First-principles data

MgAs2 (I4122)
functional: GGA-PBEsol
remark: doubtful
average high-frequency dielectric constant: 11.96
average κL at room temperature: 4.224 W/m-K
phonon thermal conductivity κph in the plane normal to c at room temperature: 3.529 W/m-K
κph ∥ c at room temperature: 5.614 W/m-K
directionally averaged lattice thermal conductivity at room temperature without isotope scattering: 4.248 W/m-K
mean long-wavelength refractive index: 3.458

P-3m1 TiTe2(0001) on a P-3m1 MgAl2C2(0001) substrate
functional: r2SCAN+rVV10
minimum distance across the interface d_min: 2.86 Å
interface dipole Δ: 1.04 eV

cubic Au3SO4F (P-43m)
functional: r²SCAN
electronic DOS in a window of about ±0.2 eV centered on the Fermi energy: 0.362 states/eV per atom

tetragonal Al2PtRhNi2Ti2 (P-4m2)
functional: r²SCAN
titanium 3d occupation number per atom: 2.8
titanium 3d band centre (filled states only, Fermi level at zero): -2.74 eV
nickel 3d occupation number per atom: 8.8
nickel 3d band centre (filled states only, Fermi level at zero): -2.38 eV
rhodium 4d occupation number per atom: 8.4
rhodium 4d band centre (filled states only, Fermi level at zero): -3.52 eV

rhombohedral ZnK4As2 (R-3m), vacant zinc site (Va_Zn), in the growth environment that most promotes this defect
functional: r2SCAN+rVV10 with HSE06 band edges
formation energy at the VBM for charge state +2: 0.12 eV
formation energy at the VBM for charge state +1: 0.08 eV
formation energy at the VBM for charge state 0: 0.86 eV
formation energy at the VBM for charge state -1: 2.37 eV
formation energy at the VBM for charge state -2: 4.34 eV

orthorhombic Al2ZnPt5 (Cmmm)
functional: r2SCAN+rVV10
remark: doubtful: it includes the strain energy of another functional's geometry
formation energy per atom: -0.8 eV/atom

tetragonal Co2YBSi (I4mm), lattice fixed to that of ScCo2BSi
functional: GGA-PBEsol
ρ(300 K): 8 μΩ·cm

Ca2MgPAs (Cmc21), neutral As-on-P antisite, 30-atom cell, from the pure elements
functional: HSE
remark: doubtful: it includes the strain energy of another functional's geometry
formation enthalpy: -0.1 eV

AgGa2O2(PO4) (C2/c)
functional: r2SCAN with spin–orbit coupling
magnitude of the valence-band spin splitting: 0.00 meV
valence-band linear Rashba/Dresselhaus spin-splitting coefficient: 0.00 eV Å
conduction band spin-splitting energy: 0.00 meV
conduction-band spin-splitting coefficient α: 0.00 eV Å

(011)-oriented orthorhombic CuRu4Ta3 surface (Pmmm)
functional: r²SCAN
work function φ: 4.0 eV

monoclinic Sc4AsP2S (P2/m)
functional: r²SCAN
mean imaginary dielectric constant ε₂ due to interband transitions at wavelengths of 800 to 2500 nm: 3.3

(100)-oriented tetragonal Al4Cu3Co surface (P4/mmm), top layer Al (out of 4 Al), then CoCu3
functional: r²SCAN
work function φ: 4.3 eV

(100)-oriented Ti3P-type Nb3Si surface, top layer Nb, then Si
functional: r²SCAN
surface energy: 2.6 J/m^2

orthorhombic AlLaBaO4 (P212121)
functional: r²SCAN
me*[001]: 2.3 m_0
electron mass parallel to the b-axis: 2.5 m_0
electron mass parallel to the a-axis: 4.7 m_0

BaCaCrF7 (P21/c)
functional: r2SCAN+U
compression modulus: 58 GPa

LaScPd2 (P4/mmm)
functional: GGA-PBEsol
remark: without LO-TO splitting
highest phonon wavenumber at q = 0 (without LO–TO splitting): 215 1/cm

HfZrTiS6 (P3m1), -1.5% uniaxial strain along [11-20]
functional: vdW-DF-cx
calculated bandgap: 0.3 eV

Li2AlF6 (P-3m1)
functional: GGA-PBEsol
lowest zone-center optical phonon frequency (negative if imaginary): 25.00 1/cm

delafossite AgInO2 (R-3m)
functional: r²SCAN
avg. Bader charge (Ag): 0.51 e
avg. Bader charge (In): 1.95 e
avg. Bader charge (O): -1.23 e

tetragonal Mn2MgF6 (P42/mnm)
functional: r2SCAN+U
manganese 3d occupation number per atom: 5.1
band center ε_3d − E_VBM of occupied Mn states: -1.71 eV
fluorine 2p occupation number per atom: 5.8
band center ε_2p − E_VBM of occupied F states: -4.44 eV

rhombohedral Zn9Ti2La (R-3m)
functional: r²SCAN
magnetic moment per atom: 0.0 μ_B/atom

monoclinic Sc2La8Sb2SeS3 (C2/m), lattice fixed to that of La8Al2Sb2SeS3
functional: HISS
calculated bandgap: 0.0 eV

orthorhombic In5As3P2 (Imm2)
functional: HSE
calculated bandgap: 0.7 eV
measured: In5As3P2 (alloy, F-43m): band gap = 0.79 eV (film, 77 K, photoluminescence)

huntite-type samarium ferroborate
functional: r2SCAN+U shifted to the HSE06 gap
long-wavelength limit of the optical refractive index n∞: 1.92
high-frequency relative permittivity: 3.70
refractive index at a wavelength of 589 nm: 1.98
Δn(λ → ∞): 0.079
Δn(589 nm): 0.088
Abbe number Vd: 23